Compound  Space group  System  observed  Functional  Remark  Result
Al$_{2}$GaP$_{3}$  No. 156  uniaxial strain ε = +0.8% along [0001]  -  HSE  -  calculated smallest direct gap 2.958 eV
ZnCd$_{2}$BeSe$_{4}$  No. 160  in the BeCd$_{2}$ZnS$_{4}$ lattice  -  HSE  -  calculated smallest direct gap 2.226 eV
C$_{16}$H$_{4}$F$_{6}$P$_{2}$Se$_{2}$  No. 2  1.5 GPa  -  HSE06+D3  -  calculated smallest direct gap 2.092 eV
CaRbCsH$_{4}$  No. 107  +4.5% [100]/[001] shear strain  -  HSE  -  calculated smallest direct gap 4.181 eV
AlGaAsSb  No. 26  -  -  SCAN  -  calculated smallest direct gap 0.343 eV
BiTl$_{2}$CsF$_{6}$  No. 146  -  -  HSE  -  calculated smallest direct gap 5.522 eV
ZrSi$_{2}$C$_{3}$  No. 44  -  -  HSE  -  calculated smallest direct gap 1.115 eV; hole mass (harmonic mean over directions) 0.839 m_e
Cd$_{2}$CaCs$_{2}$Te$_{4}$  No. 12  -  -  B1WC  -  calculated smallest direct gap 2.348 eV
In$_{2}$Y$_{2}$Se$_{5}$S  No. 8  -  -  HSE06+D3(BJ)  -  calculated smallest direct gap 1.381 eV
Nb$_{2}$CaS$_{6}$  No. 12  -  -  MS-B86bl  -  calculated smallest direct gap 1.335 eV
C$_{8}$H$_{6}$S$_{2}$  No. 14  uniaxial strain ε = -0.75% along [001]  -  DD-r2SCANH  -  calculated smallest direct gap 4.846 eV
Rb$_{4}$H$_{2}$O$_{2}$BrCl  No. 6  -  -  r2SCAN+D3(BJ)-ATM  -  calculated smallest direct gap 4.116 eV
orthorhombic TlBr  -  2D sheet, 4-layer stack  bulk TlBr (Pm-3m): smallest direct gap 3.05 eV (optical)  TM  -  calculated smallest direct gap 2.311 eV
GaSF  No. 160  2D sheet, layer count 1  -  TASK  -  calculated smallest direct gap 5.129 eV
InS  R-3m  +3% shear strain between [11-20] and [0001]  unstrained InS (orthorhombic, Pnnm): smallest direct gap 2.58 eV (single crystal, 10 K, optical absorption)  HSE06+D3  -  calculated smallest direct gap 1.748 eV; energy relative to the unstrained cell 0.422 meV/atom; shear stress 0.174 GPa
Pb$_{5}$GeO$_{8}$  No. 2  +2% biaxial strain in (001), no Poisson relaxation  -  HSE  -  calculated smallest direct gap 3.407 eV
MgBAsO$_{5}$  No. 152  -  -  HSE  -  calculated smallest direct gap 4.659 eV
TlO3Cl  R3m  (11-20) surface, 6.0 Å film  -  GW (G0W0@r2SCAN)  -  calculated smallest direct gap 7.711 eV
RhAuO$_{2}$  No. 194  -  -  N12  -  calculated smallest direct gap 1.131 eV
SbNO  No. 24  uniaxial strain ε = -4.5% along [001]  -  r2SCANh  -  calculated smallest direct gap 2.729 eV
CdZn$_{2}$HgSSe$_{3}$  No. 8  -  -  r2SCANh  -  calculated smallest direct gap 1.320 eV
C$_{5}$H$_{5}$FIN  No. 11  3 GPa  -  HSE06+D3  -  calculated smallest direct gap 2.887 eV
MgHg3ZnTe5  R3m  -2.4% uniaxial strain along [11-20]  -  GGA-PBEsol  doubtful: the gap is so narrow that the bands may be crossed or inverted  calculated smallest direct gap 0.100 eV
TaLiS$_{3}$  No. 62  -  -  r²SCAN  -  calculated smallest direct gap 0.846 eV
Ba2NF  R-3m  -  -  rev-vdW-DF2  -  calculated smallest direct gap 0.937 eV
SeS$_{2}$  No. 5  -  -  HSE06+D3(BJ)  -  calculated smallest direct gap 2.800 eV
In$_{2}$S$_{3}$  No. 167  +3.6% [11-20]/[1-100] shear strain  unstrained In2S3 (β, I41/amd): smallest direct gap 2.03 eV (300 K, optical)  HSE  -  calculated smallest direct gap 1.662 eV; hole mass (harmonic mean over directions) 0.629 m_e; energy relative to the unstrained cell 2.536 meV/atom; shear stress 1.019 GPa
SrI$_{2}$  No. 166  2D sheet, 3-layer stack  -  GW (G0W0@r2SCAN)  -  calculated smallest direct gap 6.503 eV
Cu2ZnBr4  P-42m  at 1.5 GPa  -  TASK  -  calculated smallest direct gap 2.375 eV
GeSbTe$_{3}$  No. 148  -  -  HSE12s  -  calculated smallest direct gap 0.239 eV
vacancy-ordered double perovskite PdRb$_{2}$Br$_{6}$ (110)  -  7.3 Å thick  -  HSE  -  calculated smallest direct gap 2.009 eV
Na$_{3}$SbF$_{6}$  No. 146  -  -  MS-PBEl  -  calculated smallest direct gap 4.577 eV